We ran r2SCAN+rVV10 on RhLaSb (space group P6_3/mmc, No. 194) and found that its density of states at the Fermi energy is 1.13 per eV per atom.
When HfPd3 (space group Pm-3m) is calculated with DFT-r2SCAN, the n(Hf 5d) per atom summed over filled states is 2.7, the mean energy of the filled hafnium 5d states measured from the Fermi level is -4.34 eV, the n(Pd 4d) per atom summed over filled states is 9.2 and the mean energy of the filled palladium 4d states measured from the Fermi level is -4.35 eV.
We ran DFT-r2SCAN on ScAlN2 (space group Pmc21) and found that its highest infrared-active longitudinal optical mode frequency is 862 cm^-1.
We ran r2SCAN+rVV10 on Ag (110)/Sb2Se3 (101), coincidence cell 4 (remark: this method failed a lab check: work of separation) and found that its work of separation is 0.855 J/m2.
We ran DFT-HSE06 on RuLaBa2O6 (space group R-3, No. 148) (+3% uniaxial strain along [0001]) and found that its calculated energy band gap is 2.2 eV.
We ran DFT-r2SCAN on a neutral Ga vacancy in Zr5Ga4 (space group P63/mcm) (site 2b at 0 0 0, Ga-rich) and found that its unrelaxed defect formation energy is 1.45 eV and its net moment change is 0.0 Bohr magnetons.
When the ZnTe0.4375S0.5625–Zn0.9375Cd0.0625S0.8125Te0.1875 heterointerface, pseudomorphic on GaAs(001) is calculated with HSE06 with spin–orbit coupling, the CBM of Zn0.9375Cd0.0625S0.8125Te0.1875 relative to ZnTe0.4375S0.5625 is -0.335 eV, the VBM of ZnTe0.4375S0.5625 relative to Zn0.9375Cd0.0625S0.8125Te0.1875 is 0.426 eV, the calculated energy gap of ZnTe0.4375S0.5625 is 2.200 eV and the calculated energy gap of Zn0.9375Cd0.0625S0.8125Te0.1875 is 2.291 eV.
When Pt7Sc4Ge6 (space group Im-3m, No. 229) is calculated with DFT-r2SCAN, the magnetic moment per atom is 0.0 μB per atom.
When Zn substituting for Si in TaNiSi (space group R-3m) (1 in 8) is calculated with PET-OMat-S (machine-learned potential), the substitution energy is 1.0 eV.
We ran DFT-r2SCAN on Sn2Rh3Zr2 (space group R3m, No. 160) (remark: metallic, and in good metals electrons carry most of the heat) and found that its B/G is 3.12, its vl is 5.01 km/s, its transverse wave speed cT is 2.37 km/s, its average acoustic velocity is 2.67 km/s, its Debye temperature θD is 299 K and its glass limit of κ_lat is 0.77 W/(m·K).
We ran PET-OMAD-S (machine-learned potential) on Ag2CaBaAs2 (space group P-3m1, No. 164) and found that its bulk elastic modulus is 52 GPa.
We ran r2SCAN+rVV10 on C2/c Ba2ZnO3(001) on F-43m VFeSb(100) and found that its work of separation is 1.60 J/m2, its shortest nearest-neighbour distance across the interface is 1.78 Å and its interface dipole potential is -1.88 eV.
When beta-USi2 (space group P6/mmm) is calculated with DFT-r2SCAN, the CIELAB chroma is 3, the perceptual lightness L* is 78, the color coordinate a* is 1, the yellowness (b*) is 3, the lowest principal plasma energy is 2.70 eV and the Ep,mid/Ep,max of the three principal plasma energies is 0.53.
We ran r2SCAN+U on CuHgO2 (space group P21/c) and found that its maximum atomic magnetic moment μ_max is 0.65 Bohr magnetons, its saturation magnetisation μ_0M_s is 0.00 T and its ferromagnetic stabilization energy relative to the lowest competing magnetic order is -15.3 meV per magnetic atom.
When CsCO2F (space group P2_1/m, No. 11) is calculated with DFT-HSE06, the calculated energy band gap is 6.8 eV.
Measurements on IrSr2O4 (I41/acd) find a volume of 13.89 Å³/atom (diffraction). When IrSr2O4 (space group I4/mmm, No. 139) is calculated with OFR2, the cell volume per atom is 14 A^3/atom.
We ran DFT-HSE06 on Sc3SeO2 (space group Immm) and found that its DOS within ~0.2 eV of EF is 0.483 states/eV per atom.
When a (001) slab of BaBi6O20P4 (space group P-1, No. 2) (Bi-terminated, with O beneath) is calculated with DFT-r2SCAN, the directionally averaged tensile surface stress is 0.0 N/m.
We ran DFT-r2SCAN on NpNa3O4 (space group Fmmm, No. 69) and found that its B/G is 1.77, its vl is 4.69 km/s, its transverse wave speed cT is 2.66 km/s, its average acoustic velocity is 2.96 km/s, its Debye temperature θD is 373 K and its glass limit of κ_lat is 1.0 W/(m·K).
When Mg2Ba2AsPO (space group Cmcm, No. 63) is calculated with rSCAN (remark: doubtful: it includes the strain energy of another functional's geometry), the mixing enthalpy with respect to I4/mmm Ba2Mg2As2O and I4/mmm Ba2Mg2P2O is 3.265 meV/atom.
We ran r2SCAN+rVV10 on C5H10N10O2 (space group P-1, No. 2) and found that its VB1–VB2 splitting is 0.07 eV.
When NiVAs (space group Pnma, No. 62) (double counting: fixed, bands: pbesol, kelvin: 600) is calculated with PBEsol+DMFT at 600 K with a fixed double counting, paramagnetic, the DMFT bandgap Eg in the PM phase is 0.0 eV, the m*/m_band (DMFT) is 1.52, the DMFT-calculated electronic heat capacity coefficient per f.u. is 5.9 mJ/(mol K²), the maximum persistent local magnetic moment along one axis in the paramagnetic state (DMFT) is 0.52 Bohr magnetons and the largest instantaneous local magnetic moment along one axis from DMFT is 2.015 Bohr magnetons.
We ran HSE06 with spin–orbit coupling on holes in AgNbP2O8 (space group C2/m, No. 12) (remark: The holes are so heavy that they may hop rather than move in bands, which the calculation assumes) and found that its Seebeck coefficient (1e+18 cm⁻³ doping, 300 K) is 781 uV/K, its Seebeck coefficient (1e+19 cm⁻³ doping, 300 K) is 582 uV/K, its Seebeck coefficient (1e+20 cm⁻³ doping, 300 K) is 384 uV/K and its Seebeck coefficient (1e+21 cm⁻³ doping, 300 K) is 187 uV/K.
We ran r2SCAN+rVV10 on UTe2Br2 (space group C2/m) and found that its cell volume per atom is 34 A^3/atom.
We ran PBEsol+DMFT on rutile CrO2 (space group P4_2/mnm, No. 136) (remark: not the ground state) and found that its calculated energy band gap is 0.0 eV.
When RuCrZrTa (space group P4mm, No. 99) (on the lattice of TaNbCrRu) is calculated with DFT-HSE06, the lowest zone-center optical phonon frequency (negative if imaginary) is 133.9 cm^-1.
We ran DFT-r2SCAN on Na3Sr7Pt2 (space group Cmmm) and found that its density of states at the Fermi energy is 0.47 per eV per atom.
We ran DFT-r2SCAN on RhNiBaAs2 (space group I-4m2, No. 119) and found that its density of states at the Fermi energy is 0.81 per eV per atom.
When Mo4W2Nb3 (space group I4/mmm, No. 139) is calculated with DFT-r2SCAN, the cell volume per atom is 16 A^3/atom.
We ran DFT-r2SCAN on Rh3Mn (space group Pm-3m, No. 221) and found that its C11 is 317 GPa, its C12 is 171 GPa and its C44 is 154 GPa.
When Sb2Te2Se (space group R3m) is calculated with r2SCAN+rVV10, the C11 is 79.9 GPa, the C12 is 24.3 GPa, the C13 is 20.0 GPa, the C33 is 35.7 GPa, the C44 is 21.9 GPa and the C14 is -10.9 GPa.
When holes in cadmoindite (In2CdS4) is calculated with r2SCAN with spin–orbit coupling, the maximum PF/τ at 300 K is 34 ×10¹⁰ W/(m K² s), the maximum PF/τ at 600 K is 46 ×10¹⁰ W/(m K² s) and the maximum PF/τ at 900 K is 55 ×10¹⁰ W/(m K² s).